composition	formation enthalpy (experimental) [kJ/mol]
Ag7AsS6 (P213, powder, 298 K)	-201.9
MgH14SO11 (P212121, 298.15 K)	-3389